Crystal & Space group & Case & experiment & Functional & Remark & Result \\
\hline
substitutional As on the Si site at the CoSi$_2$(001)/Si(001) interface with half an atomic plane of Co & - & 0.84×10¹⁴ per cm² & - & DFT-r2SCAN & a nearly equal site gives another shift; the contact is strongly strained; the reference site may not be converged; an idealized interface; this method failed its lab check & segregation energy relative to bulk silicon -0.68 eV; E$_{seg}$ (relative to bulk CoSi$_2$) -0.97 eV \\
Cu$_3$In$_2$GaSe$_6$ & C2, #5 & - & - & DFT-r2SCAN & - & Pugh ratio (K/G) 2.47; v$_l$ 4.17 km/s; shear sound velocity 2.14 km/s; mean acoustic wave velocity 2.40 km/s; Debye temperature 249 K; κ$_{min}$ 0.57 W/m-K \\
AgCuCdSiS4 & I-4 & In on Cd's site, in the growth that favours it most & - & r2SCAN with HSE06 band edges & - & E$_f$(q = +1, E$_F$ = E$_{VBM}$) -0.49 eV; E$_f$(q = -1, E$_F$ = E$_{VBM}$) 2.82 eV \\
Na$_3$Sc$_2$PuSe$_6$ & C2/m, #12 & - & - & r2SCAN shifted to the HSE06 gap & - & refractive index at 589 nm approximately along c* 2.29; refractive index at 589 nm in a direction 3° from the a axis 2.56; refractive index n along [010] at λ = 589 nm 2.57 \\
CaTa2O6 & Pnma & - & volume 12.41 Å³/atom (diffraction) & DFT-r2SCAN & - & atomic volume 12 A^3/atom \\
KCaTaS$_4$ & P2$_1$/m, #11 & - & - & r2SCAN+SOC & - & electronic band gap at the r2SCAN+SOC level 2.69 eV \\
Zr$_2$TiVN$_4$ & I4/mmm, #139 & - & - & DFT-PBEsol & not the ground state & lowest zone-centre optic mode frequency (negative when imaginary) 121.6 cm⁻¹ \\
Sr$_2$Cu$_6$P$_3$ & P$\bar{6}$2m, #189 & - & - & DFT-r2SCAN & - & C$_{abs}$/V of a small sphere in water (400–700 nm) 15 μm²/μm³; C$_{abs}$/V of a small sphere in water (700–1350 nm) 5.9 μm²/μm³ \\